Computed values

[r2SCAN] rhombohedral Hf8CN4 (R-3m): colour parameter L* = 77, CIELAB a* = 2, CIELAB b* = 2, chroma in the CIE L*a*b* colour space = 3
[PBEsol] tetragonal Mo2RhAl (P4/mmm): single-crystal elastic constant C33 = 282.4 GPa, single-crystal elastic constant C44 = 156.5 GPa, polycrystalline Poisson's ratio ν (Hill average) = 0.315, polycrystalline longitudinal elastic wave velocity vl = 6.295 km/s, shear sound speed (polycrystalline) = 3.270 km/s, ΘD (elastic) = 446.2 K
[r2SCAN] RuSb (Pnma): shear modulus of elasticity = 59.8 GPa, Young's modulus (Y) = 159 GPa, Poisson ratio = 0.33, crystal density = 10 g/cm3, bulk modulus under hydrostatic loading = 155 GPa, universal anisotropy index A^U = 1.6
[r²SCAN+rVV10] hexagonal ZrCoIn (P-62m): shear modulus of elasticity = 62 GPa, Young's modulus (Y) = 161 GPa
[r2SCAN] trigonal NaAgIrF6 (P-31c): mh* (ab plane) = 2.6 m0, c-axis hole effective mass = 2.7 m0
[r²SCAN+rVV10] triclinic C32H28MnO10 (P-1): 3d orbital population per Mn atom (occupied states) = 5.2, band center ε_3d − E_VBM of occupied Mn states = -1.72 eV, 1s orbital population per H atom (occupied states) = 0.6, band center ε_1s − E_VBM of occupied H states = -7.07 eV, 2p orbital population per C atom (occupied states) = 2.6, band center ε_2p − E_VBM of occupied C states = -6.18 eV
[r2SCAN] rhombohedral Nb6Al7 (R-3m): ωp = 3.44 eV, RMS Fermi velocity = 3.28 ×10⁵ m/s, ρ·λ = 14.8 ×10⁻¹⁶ Ω m², smallest intraband plasma frequency = 3.26 eV, maximum plasma energy ħω_p = 3.53 eV, electrical resistivity times electron mean free path (ρ·λ) for transport along the best axis = 14.2 ×10⁻¹⁶ Ω m²
[r²SCAN+rVV10] USCl3 (Imma): volume per atom = 28.5 Å^3/atom
[r²SCAN+rVV10] monoclinic NbS3 (P2_1/c): calculated Eg^dir = 0.76 eV [measured: NbS3 (type II, P21/m): band gap 0.38 eV (Peierls (CDW) gap 2Δ, below the Peierls transition, resistivity)]
[r2SCAN] Ca3AuN (Pm-3m) (remark: metallic, and in good metals electrons carry most of the heat): Pugh's ductility index (B/G) = 1.89, P-wave velocity VP = 4.54 km/s, shear wave velocity = 2.53 km/s, average elastic wave velocity vm = 2.81 km/s, θD = 298 K, theoretical minimum κL = 0.68 W/(m K)
[r²SCAN+U] tetragonal CaCrSi4O10 (P4/ncc), neutral O vacancy defect (Vac_{O}), at (0.54, 0.46, 0.25), Wyckoff 8f, μ_O at the O-rich limit: defect formation enthalpy ΔHf = 5.71 eV
[PBEsol] L10 CoPt (P4/mmm): spin-resolved e-ph coupling parameter λ (minority spin) = 0.40, minority-spin transport electron-phonon coupling constant = 0.49
[r²SCAN+SOC] Ti2WGe2 (P4/mbm) (remark: doubtful: it includes the strain energy of another functional's geometry): E_form = -0.51 eV/atom
[r²SCAN+rVV10 shifted to the HSE06 gap] CsCd4P3 (P4/mmm): calculated blueshift of the absorption onset from the bandgap = 0.24 eV, direct absorption onset at α = 10 μm⁻¹ = 2.24 eV, α_direct at λ = 589 nm = 7.2 per μm, limiting efficiency of a 0.5-micrometre-thick solar cell based on the direct absorption spectrum = 26.5 %
[PBE+U] Fe2(SeO3)3 (P63/m): volume per atom = 15.4 Å^3/atom [measured: volume 14.04 Å³/atom (293 K, diffraction)]
[r²SCAN+U+rVV10] TlSrMnBr6 (P-3): abs(m_spin) on Mn (SOC) = 4.44 μB